Simulation summary

formula & symmetry & system & experiment & theory & remark & result \\
\hline
LaRuAl$_{11}$ & C2/m & - & - & r2SCAN & - & bare Drude plasma energy 5.01 eV; smallest principal Drude plasma energy ħω_p 4.00 eV; energy of the lowest plasmon mode 15.47 eV; negative of the ratio of the real to the imaginary part of the permittivity at 633 nm 0.53; solar absorptance of an opaque sample 28 %; visible light transmittance of a 10 nm film 14 % \\
Zr$_2$MoPt & Fm$\bar{3}$m & - & - & PBEsol & - & formation energy from the elements -0.57 eV per atom \\
Zr$_3$Pd$_4$Ge$_4$ & Immm & - & - & r2SCAN & - & ⟨ε$_2$^inter⟩ (800–2500 nm) 33 \\
CaB$_2$S$_4$ & P2$_1$/c & - & - & r²SCAN+SOC & - & SOC-induced valence-band spin splitting 0.00 meV; valence-band spin-splitting constant 0.00 eV Å; spin-orbit-induced spin splitting in the conduction band 0.00 meV; conduction-band spin-splitting coefficient α 0.00 eV Å \\
Ni3Fe & P4/nmm & - & Ni3Fe (Pm-3m): volume = 11.14 Å³/atom (diffraction) & r2SCAN & - & volume per atom 10.8 Å3/atom \\
GeCr2VSe2S4 & P1 & - & - & MACE-MPA-0 (machine-learned potential) & - & formation energy from the elements -0.52 eV per atom \\
Ti3Mn2Al & P4/mmm & - & - & r2SCAN & metallic, and in good metals electrons carry most of the heat & bulk modulus divided by modulus of rigidity 2.03; longitudinal sound velocity v$_L$ 6.93 km/s; shear-wave speed c$_s$ 3.78 km/s; mean sound speed 4.22 km/s; Debye temperature T$_D$ 520 K; κ$_{min}$ 1.4 W/(m·K) \\
B8 BeTe & - & - & - & LDA & - & average DOS within approximately ±0.2 eV of the Fermi level 0.163 states/eV per atom; mean magnitude of the group velocity on the Fermi surface 5.339 10⁵ m/s \\
Ba$_6$PN$_2$F$_3$ & C2/m & - & - & r²SCAN+rVV10 & - & closest Ba–N contact distance 2.73 angstrom; closest Ba–F contact distance 2.76 angstrom; closest Ba–P contact distance 3.07 angstrom \\
NaCoF$_6$ & R$\bar{3}$m & - & - & r²SCAN+U shifted to the HSE06 gap & - & refractive index for 589 nm light polarised normal to the c axis 2.07; refractive index along the c axis at 589 nm 2.12 \\
Li2HfCl6 & P-31c & - & - & r²SCAN+SOC & - & SOC-induced valence-band spin splitting 0.00 meV; valence-band spin-splitting constant 0.00 eV Å; spin-orbit-induced spin splitting in the conduction band 0.00 meV; conduction-band spin-splitting coefficient α 0.00 eV Å \\
EuRuOsP$_2$ & I$\bar{4}$m2 & - & - & r2SCAN & - & Eu magnetic moment 6.79 Bohr magnetons; Ru magnetic moment -0.04 Bohr magnetons; Os magnetic moment -0.03 Bohr magnetons \\
TiS$_2$ & P4$_2$/mnm & P = 6 GPa & - & HISS & - & lowest q = 0 optical phonon frequency ν$_{opt}$ (minus sign if imaginary) -38.18 cm^-1 \\
VCoGa & P$\bar{6}$2m & - & - & r²SCAN+SOC & - & orbital moment of V for c-axis magnetisation -0.011 Bohr magnetons; orbital moment μ$_L$ of V for spins parallel to the a axis -0.008 Bohr magnetons \\
Mg$_2$CoIr$_5$B$_2$ (001) & P4/mbm & outermost layer half a plane of Mg$_2$CoB$_2$, subsurface 5 Ir & - & r2SCAN & - & outward relaxation of surface Mg atoms relative to the slab center -0.10 angstrom; outward relaxation of surface Co atoms relative to the slab center -0.26 angstrom; outward relaxation of surface B atoms relative to the slab center -0.25 angstrom \\
K$_3$Nb$_2$AsSe$_{11}$ & Cc & - & - & HSE06 & - & calculated E$_g$^dir 2.07 eV \\